First-principles data

## Ti2ZnSn (I4/mmm, #139)
r2SCAN results
resistivity times mean free path along worst axis: 14.0 ×10⁻¹⁶ Ω m²

## BaAu2P4 (Fddd), neutral P vacancy, P-rich
r2SCAN results
unrelaxed formation energy: 2.80 eV

## VO2 (Pnma, #62)
r2SCAN+U shifted to the HSE06 gap results
refractive index at long wavelengths: 2.11
electronic permittivity: 4.47
refractive index at 589 nm: 2.30
birefringence at long wavelengths: 0.252
birefringence at 589 nm: 0.412
onset of direct absorption at 1 per μm: 2.53 eV
measured: VO2 (P21/c): refractive index 2.51 (at 630 nm), electronic permittivity 12 (295 K, infrared micro-transmission)

## Sr4Mg3Zn (P4/mmm)
r2SCAN results
states at the Fermi level per eV per atom of its element (Sr 4d): 0.97
states at the Fermi level per eV per atom of its element (Zn 3d): 0.005

## BiPtSe (P2_13, #198)
PBEsol+SOC results
superconducting gap: 0.14 meV
gap spread: 48 %
London penetration depth: 73 nm
coherence length: 420 nm
Sommerfeld coefficient with phonon enhancement: 5.4 mJ/(K² mol of formula units)
states of both spins at Fermi level: 0.50 per eV per atom

## RbLiBr2 (Immm, #71), +0.75% uniaxial strain along [100]
PBEsol results
lowest optical phonon at the zone centre (negative if imaginary): 21.95 cm⁻¹
mean electronic relative permittivity: 2.810
long-wavelength refractive index (mean over directions): 1.676

## Bi2MgTe4 (R-3m, #166), electron transport
HSE06+SOC results
highest power factor over relaxation time (with a coefficient of at least 100 microvolt per K, 300 K): 2.5 ×10¹⁰ W/(m K² s)
highest power factor over relaxation time (with a coefficient of at least 100 microvolt per K, 600 K): 5.6 ×10¹⁰ W/(m K² s)
highest power factor over relaxation time (with a coefficient of at least 100 microvolt per K, 900 K): 15 ×10¹⁰ W/(m K² s)

## NiPd4Al5 (P4/mmm)
r2SCAN results
width of hyperbolic range: 0.00 eV
mean interband ε2 from 800 to 2500 nm: 3.9

## W (110) on NaCl (001)
r2SCAN+rVV10 with HSE06 band edges results
electron barrier: 2.67 eV

## ScPtCuAl (F-43m, #216)
r2SCAN results
reflectance (450 nm): 35 %
reflectance (550 nm): 47 %
reflectance (633 nm): 65 %
reflectance (650 nm): 66 %

## Ru2Zn3Sn2 (Pnma)
r2SCAN results
absorption of a small sphere in water (400 to 700 nm): 11 μm²/μm³
absorption of a small sphere in water (700 to 1350 nm): 5.9 μm²/μm³

## Y2Si (Cmcm, #63)
r2SCAN results
formation energy: -0.62 eV/atom

## SrO (P6_3/mmc, #194), +1% biaxial strain in the (11-20) plane
TASK results
median energy of the optical transitions: 10.57 eV

## Cs5Cu3I2Cl6 (Cmcm, #63)
r2SCAN+rVV10 results
density: 4.23 g/cm³

## LaBiAl2O6 (130) (Imm2, #44), terminated by a half-occupied layer of LaO over O, from the bulk band edges
r2SCAN results
surface ionization energy: 5.83 eV

## Bi3InSe6 (R3m)
r2SCAN+rVV10 results
free path beyond which half of the heat is carried at 300 K by the Boltzmann equation in r2SCAN: 15.1 nm
mean lattice thermal conductivity with one isotope of each element at 300 K by the Boltzmann equation in r2SCAN: 1.01 W/(m K)
share of the heat-carrying phonons' scattering that is by four-phonon collisions at 300 K by the Boltzmann equation in r2SCAN: 10.8 %
lattice thermal conductivity in its best direction at 300 K by the Boltzmann equation in r2SCAN: 1.30 W/(m K)

## α-ThC2 (C2/c)
r2SCAN results
formation energy: -0.39 eV/atom
measured: formation enthalpy -0.4222 eV/atom (monoclinic, 298 K)

## RbTl2CuBr5 (I4cm, #108)
r2SCAN+U+rVV10 results
states at Fermi level with spin-orbit coupling: 0.43 per eV per atom

## K2TaNbO6 (R3m, #160), 1 + 1 superlattice
MS0 results
electron effective mass: 0.74 m_e

## La3Ga4Sn2 (C2/m, #12)
r2SCAN results
elastic constant (C11): 111 GPa
elastic constant (C12): 52.1 GPa
elastic constant (C13): 19.9 GPa
elastic constant (C22): 146 GPa
elastic constant (C23): 19.1 GPa
elastic constant (C33): 155 GPa

## Y2RuNi (P4/mmm, #123)
rev-vdW-DF2 results
volume: 19.1 Å³/atom

## Ag2CdSiTe3Se (Cm, #8)
r2SCAN+rVV10 results
formation energy: -0.23 eV/atom

## BaBiSe2F (P4/nmm), electrons
HSE06+SOC results
highest power factor over relaxation time (300 K): 14 ×10¹⁰ W/(m K² s)
highest power factor over relaxation time (600 K): 26 ×10¹⁰ W/(m K² s)
highest power factor over relaxation time (900 K): 38 ×10¹⁰ W/(m K² s)

## NiCuAl2 (Fm-3m, #225)
r2SCAN+rVV10 results
density of states within about 0.2 eV of the Fermi level: 0.219 states/eV per atom
mean Fermi velocity: 10.53 10⁵ m/s